Formula; Space group; Case; Theory; Remark; Result; measured
Zr4C2BiSb; P-6m2, No. 187; Sb-121 Moessbauer spectrometry; r2SCAN; -; "Sb isomer shift relative to InSb 0.39 mm/s; nuclear quadrupole coupling constant of antimony 8.44 mm/s; main component Vzz of the EFG tensor at Sb -19.2 ×10²¹ V/m²; ηQ(Sb) 0.00"; -
Pr6Ti2O6S7; P21/m, No. 11; -; HSE06; 4f levels left out; calculated Eg (direct) 2.02 eV; -
BeAg2GeS4; I-42m, No. 121; same cell size and shape as BeAg2SnS4; HSE06; -; lowest zone-centre optic mode frequency (negative when imaginary) 51.85 cm⁻¹; -
Y2PtAg3; Pmm2, No. 25; -; r2SCAN; -; calculated E_gap 0.00 eV; -
HfNb3Mo2N6; P3m1, No. 156; -; PET-OMAD-S (machine-learned potential); -; lowest zone-centre optic mode frequency (negative when imaginary) 74.43 cm⁻¹; -
YMo2F11; Ibam; -; r2SCAN+U; -; me* 3.00 m₀; -
hexagonal HfB2; -; -; rev-vdW-DF2; -; N(E) within ~0.2 eV of EF 0.095 states/eV per atom; -
ordered W0.25Mo0.75Se0.5S1.5; P-6m2, No. 187; -; r2SCAN and r2SCAN+rVV10; -; low-frequency dielectric constant 12.0; -
CoFeIn2GaO7; P63mc, No. 186; -; r2SCAN+U; -; volume per atom 11.8 Å³/atom; -
YbMn2Sb2; P-3m1, No. 164; -; r2SCAN; -; "maximum local moment m_max 4.20 μB; magnetisation μ0M 0.00 T; abs(P(EF)) 0.00 %; energy of the lowest non-ferromagnetic order relative to the ferromagnetic state -218 meV per magnetic atom"; ordered moment = 3.6 μB (for Mn, give or take 0.1, by neutron diffraction)
ZrTaC2; P-3m1, No. 164; -; MS1; -; N(E) within ~0.4 eV of EF 0.240 states/eV per atom; -
P63/mcm Zr5Al3C(0001) on P-62m CaAgAs(10-10); -; -; r2SCAN+rVV10; -; shortest nearest-neighbour distance across the interface 2.31 Å; -
Ba3MnSn2O9; P-3m1; at 600 K; r2SCAN+U; -; "a-axis phonon thermal conductivity κph 3.5 W m⁻¹ K⁻¹; κL along b 3.5 W m⁻¹ K⁻¹; lattice thermal conductivity along the c axis 3.5 W m⁻¹ K⁻¹"; -
Ge2VSe4; R-3m, No. 166; -; r2SCAN + SOC; -; μ_orb of V (spins ∥ b) -0.032 μB; -
Ca2MnO4; Cmce; -; r2SCAN+U; -; "mean atoms-in-molecules (AIM) charge on Ca 1.58 e; mean atoms-in-molecules (AIM) charge on Mn 2.01 e; mean atoms-in-molecules (AIM) charge on O -1.29 e"; -
Heusler LiAg2Sn; -; -; r2SCAN; -; formation energy -0.19 eV per atom; -
BaLaSe2; R-3m, No. 166; -; r2SCAN+rVV10; -; DOS at EF 0.44 per eV per atom; -
CaRhIrAl2; P4/nmm, No. 129; -; r2SCAN; -; bulk modulus B 121 GPa; -
Ti5MoFe6; Immm; +3.6% uniaxial strain along [100]; PBEsol; -; volume per atom 12.6 Å³/atom; -
seligmannite PbCuAsS3; -; -; PBE; -; calculated E_gap 0.81 eV; band gap = 1.31 eV (orthorhombic)
Li2TlGaTe4; I-4, No. 82; -1% [001] uniaxial strain; r2SCAN0; -; calculated E_gap 2.39 eV; -
Hf3PbO8; Immm, No. 71; -1% equibiaxial strain in (001); GLLB-SC; -; calculated minimum direct energy gap 3.607 eV; -
Ru2ZrSi; Fm-3m, No. 225; -; r2SCAN; -; "average phonon frequency of the Ru atoms 187 cm⁻¹; average phonon frequency of the Zr atoms 218 cm⁻¹; average phonon frequency of the Si atoms 259 cm⁻¹"; -
C20H14CdO10; P-1; -; r2SCAN+rVV10; -; "elastic constant C45 5.4 GPa; elastic constant C46 -1.7 GPa; elastic constant C56 -3.9 GPa"; -